Calculated properties

O8P2SnZr (C2/m) by DFT-HSE06 -> electronic permittivity 3.31, refractive index 1.82, birefringence 0.085, reflectance below the gap 0.084, electronic polarisability 17.5 Å³ per formula unit
MgCdSb2 (R3m) by r2SCAN+rVV10 -> energy of formation -0.1 eV/atom
scandium zirconate (Sc4Zr3O12) (P-1) by DFT-r2SCAN -> energy of formation -3.8 eV/atom
Ge4Zr5 (P4_12_12), (001) surface plane, outermost layer Zr, subsurface Zr and Ge by DFT-r2SCAN -> work function 3.3 eV
GaSiTa3 (Cmmm) by DFT-r2SCAN -> bulk modulus 212 GPa
BBaO4Sb (Pnma), holes by r2SCAN + SOC -> highest power factor over relaxation time (300 K) 28 ×10¹⁰ W/(m K² s), highest power factor over relaxation time (600 K) 37 ×10¹⁰ W/(m K² s), highest power factor over relaxation time (900 K) 39 ×10¹⁰ W/(m K² s)
monoclinic potassium hexachlorotellurate by DFT-r2SCAN -> r2SCAN gap without the coupling 2.91 eV
AuCoSb2 (P-3m1) by DFT-r2SCAN -> site moments (Co) 0.63 μB
CaO8V2Zr (I-4m2), holes by r2SCAN + SOC -> Seebeck coefficient at 900 K (doping 1e+18 per cm³) 863 μV/K, Seebeck coefficient at 900 K (doping 1e+19 per cm³) 665 μV/K, Seebeck coefficient at 900 K (doping 1e+20 per cm³) 467 μV/K, Seebeck coefficient at 900 K (doping 1e+21 per cm³) 272 μV/K
Cd2HgSe4Zn (P-4m2) by AM05 (remark: doubtful: it includes the strain energy of another functional's geometry) -> energy of formation -0.5 eV/atom
fergusonite lanthanum niobate by PBE+D3 -> volume 14 Å³/atom; vs lab value: volume 13.85 Å³/atom (diffraction)
BaPdRhSn2 (P4/nmm) by PBEsol + SOC -> resistivity at 300 K (a) 23 μΩ cm, resistivity at 300 K (c) 49 μΩ cm
MgNb4Ru5 (P4/mmm) by DFT-r2SCAN -> calculated band gap 0.0 eV
amorphous Sc–O (40 at.% Sc and 60 at.% O), C interstitial defect (C(i)), site-to-site average by DFT-HSE06 (remark: this method failed its lab check; a learned potential made the glass; often metastable) -> transition level above valence band (+1/0) 3.52 eV, transition level below conduction band (+1/0) 1.97 eV
Ag2Ga2Mg (I4/mmm) by DFT-r2SCAN -> reflectance (450 nm) 77 %, reflectance (550 nm) 74 %, reflectance (633 nm) 77 %, reflectance (650 nm) 77 %
F2O6P2Si (P-3) by HSE06+D3 -> calculated smallest direct gap 8.746 eV
Ir9NbZr2 (P4/mmm) by DFT-r2SCAN -> resistivity times mean free path along worst axis 11.5 ×10⁻¹⁶ Ω m²
La2PdO4 (P4/ncc), at 300 K by DFT-r2SCAN -> lattice thermal conductivity 7.3 W/(m K), isotopically pure lattice thermal conductivity 7.3 W/(m K), lattice thermal conductivity in 100 nm grains 4.2 W/(m K), lattice thermal diffusivity 3.4 mm²/s, isochoric heat capacity 2.16 MJ/(m³ K), heat capacity weighted anharmonic linewidth percent of frequency 1.4
Co2AuSi4 (R-3m) by DFT-r2SCAN -> elastic constant (C11) 249 GPa, elastic constant (C12) 139 GPa, elastic constant (C13) 77.1 GPa, elastic constant (C33) 384 GPa, elastic constant (C44) 25.5 GPa, elastic constant (C14) -1.8 GPa
Ta2Nb4C3P3 (C2/c) by DFT-r2SCAN -> volume 14 Å³/atom
Pnma NiGe(101) on P42/mnm GeO2(110) by r2SCAN+rVV10 -> shortest distance across 1.92 Å, interface dipole -1.77 eV
W2Cr3Fe (R-3m) by DFT-r2SCAN -> volume 13 Å³/atom
GeSi7Ti8 (P-1), compare: mixture by DFT (LDA) -> volume in LDA 14.27 Å³ per atom, formation energy in LDA -0.829 eV per atom
CoPd5 (Cmmm), at a pressure of 5 GPa by LDA (VWN) -> density of states within about 0.2 eV of the Fermi level 1.482 states/eV per atom, spin polarisation near the Fermi level -51.72 %, largest spin moment on one atom 2.114 μB